Simulation summary

Ba₄Ti₃SnO₁₂ (R3m, no. 160) by r2SCAN+rVV10 -> volume 13.1 A^3/atom
MnFeCo₄Ge₂ (Amm2, no. 38), nonmagnetic calculation by DFT (r2SCAN) -> volume 10.8 A^3/atom
LuCmO₃ (R3̄, no. 148) by DFT (r2SCAN) -> volume 14.8 A^3/atom
ThCoNi₄ (Amm2, no. 38) by DFT (r2SCAN) -> volume 13.8 A^3/atom
Bi₂CdHfO₆ (R3, no. 146) by hybrid DFT (HSE06) -> volume 18.3 A^3/atom
2H-SnS₂ (P3̄m1, no. 164), ε_biax = -1% in the (0001) plane by PBE+rVV10L -> volume 23.4 A^3/atom
KI (P6₃/mmc, no. 194), nonmagnetic calculation by DFT (r2SCAN) -> volume 44.7 A^3/atom [measured: KI (Fm-3m): volume = 44.09 Å³/atom (diffraction)]
Ba₂La₂MgW₂O₁₂ (R3̄, no. 148) by DFT (r2SCAN) -> volume 13.5 A^3/atom
ordered Hf₀.₇₅Ti₀.₂₅N (Pm3̄m, no. 221) by PET-OMAD-S (machine-learned potential) -> volume 10.9 A^3/atom
Hf₃Zr₃CoIn₂ (P6̄2m, no. 189) by DFT (r2SCAN) -> volume 21.2 A^3/atom
MoCu₂Al (F4̄3m, no. 216) by DFT (PBEsol) -> volume 13.2 A^3/atom
fluorite-type LuH₂ by DFT (r2SCAN) -> volume 10.4 A^3/atom [measured: volume = 10.62 Å³/atom (diffraction)]
Rb₃Ac₂Ta₃O₁₂ (R3m, no. 160) by DFT (r2SCAN) -> volume 15.6 A^3/atom
L10 PdAu by DFT (PBEsol) -> volume 15.7 A^3/atom
PbSi₂O₆ (C2/c, no. 15) by r2SCAN+rVV10 -> volume 12.6 A^3/atom
ordered ZnS₀.₅Te₀.₅ (R3m, no. 160), ε_biax = +2.25% in the (0001) plane by DFT (PBEsol) -> volume 24.2 A^3/atom
Nb2Pb2C (P-3m1) by DFT (r2SCAN) -> volume 20.6 A^3/atom
Cs₂LiSbS₄ (C2, no. 5) by DFT (r2SCAN) -> volume 33.2 A^3/atom
KLi₄Sb₄ (Immm, no. 71) by r2SCAN+rVV10 -> volume 23.2 A^3/atom
Hf₃V₂Si₃C (P6₃/mcm, no. 193) by r2SCAN+rVV10 -> volume 14.3 A^3/atom
LaBe₂Ga₂ (I4/mmm, no. 139) by DFT (PBEsol) -> volume 16.5 A^3/atom
Lu₃InC (Pm3̄m, no. 221) by DFT (PBEsol) -> volume 21.0 A^3/atom
Ca₂Be(N₃)N₂ (R3̄m, no. 166) by DFT (PBE) -> volume 16.1 A^3/atom
CaPt(CN)₂ (C2/m, no. 12) by DFT (PBEsol) -> volume 16.8 A^3/atom
MnFeNi2 (Pmmm), -3.6% biaxial strain in the (001) plane by DFT (PBEsol) -> volume 10.3 A^3/atom
ZrNiSi (P6̄2m, no. 189) by DFT (PBE) -> volume 15.1 A^3/atom
NiCu₂Al (F4̄3m, no. 216) by DFT (PBE) -> volume 12.1 A^3/atom
Ti (Fm-3m) by DFT (PBE) -> volume 17.4 A^3/atom [measured: Ti (P63/mmc): volume = 17.64 Å³/atom (diffraction)]
anti-K2NiF4-type K₄OBr₂ by DFT (r2SCAN) -> volume 31.4 A^3/atom [measured: volume = 31.25 Å³/atom (diffraction)]
fluorite CaF₂ by LAK -> volume 13.4 A^3/atom [measured: volume = 13.50 Å³/atom (100 K, diffraction)]
cubic BaF2 (Fm-3m) by PBEsol+D3 -> volume 19.1 A^3/atom [measured: volume = 19.86 Å³/atom (diffraction)]
SrPS₃ (P2₁/c, no. 14) by DFT (r2SCAN) -> volume 24.2 A^3/atom